Simulation summary

compound  space group  observed  method  result
barium tellurite (BaTeO3)  P2_1/c, no. 14  -  r2SCAN  ion-clamped dielectric constant 3.38; lattice contribution to the static dielectric constant 6.05; index of refraction (n) 1.84; Δn 0.105; reflectance R (hν < Eg) 0.087; electronic dipole polarizability 10.4 Å³ per formula unit
Ag2SnSe2S  Cmc2_1, no. 36  -  r2SCAN and r2SCAN+rVV10  ion-clamped dielectric constant 9.41; lattice contribution to the static dielectric constant 2.95; index of refraction (n) 3.07; Δn 0.240; reflectance R (hν < Eg) 0.258; electronic dipole polarizability 27.5 Å³ per formula unit
MgP2  Pna2_1, no. 33  -  HSE06  ion-clamped dielectric constant 6.45; index of refraction (n) 2.54; Δn 0.275; reflectance R (hν < Eg) 0.189; electronic dipole polarizability 10.7 Å³ per formula unit
Sr3MgPtO6  R-3c, no. 167  -  HSE06  ion-clamped dielectric constant 3.94; index of refraction (n) 1.99; Δn 0.054; reflectance R (hν < Eg) 0.109; electronic dipole polarizability 17.6 Å³ per formula unit
AuGeP  C2, no. 5  -  r2SCAN  ion-clamped dielectric constant 19.9; lattice contribution to the static dielectric constant 1.99; index of refraction (n) 4.46; Δn 1.200; reflectance R (hν < Eg) 0.402; electronic dipole polarizability 12.4 Å³ per formula unit
Ba2Fe2OSe2F2  I4/mmm  -  HSE06  ion-clamped dielectric constant 4.70; index of refraction (n) 2.17; Δn 0.230; reflectance R (hν < Eg) 0.136; electronic dipole polarizability 22.7 Å³ per formula unit
pseudobrookite ferric titanate  -  refractive index = 2.39 (pseudobrookite, at 589 nm)  HSE06  ion-clamped dielectric constant 5.16; index of refraction (n) 2.27; Δn 0.044; reflectance R (hν < Eg) 0.151; electronic dipole polarizability 12.7 Å³ per formula unit
3R-silver ferrite  -  -  HSE06  ion-clamped dielectric constant 6.12; index of refraction (n) 2.47; Δn 0.133; reflectance R (hν < Eg) 0.180; electronic dipole polarizability 7.51 Å³ per formula unit
Sr3In2F12  P4/mbm, no. 127  -  r2SCAN  ion-clamped dielectric constant 2.37; lattice contribution to the static dielectric constant 10.4; index of refraction (n) 1.54; Δn 0.001; reflectance R (hν < Eg) 0.045; electronic dipole polarizability 17.0 Å³ per formula unit
Sr2ZnIrO6  P-1, no. 2  -  r2SCAN and HSE06  ion-clamped dielectric constant 5.59; lattice contribution to the static dielectric constant 17.8; index of refraction (n) 2.36; Δn 0.020; reflectance R (hν < Eg) 0.164; electronic dipole polarizability 17.8 Å³ per formula unit
α-quartz-type aluminum phosphate  -  electronic permittivity = 2.35 (along c, optical value quoted from Weber's handbook), refractive index = 1.529 (berlinite, hexagonal, at 589 nm)  HSE06  ion-clamped dielectric constant 2.28; index of refraction (n) 1.51; Δn 0.009; reflectance R (hν < Eg) 0.041; electronic dipole polarizability 5.55 Å³ per formula unit
InAlP2  P-4m2  InAlP2 (alloy, F-43m): refractive index = 2.9251 (film, at 1735.21 nm, spectroscopic ellipsometry at 1.735 µm)  r2SCAN  ion-clamped dielectric constant 8.34; lattice contribution to the static dielectric constant 2.57; index of refraction (n) 2.89; Δn 0.020; reflectance R (hν < Eg) 0.236; electronic dipole polarizability 15.6 Å³ per formula unit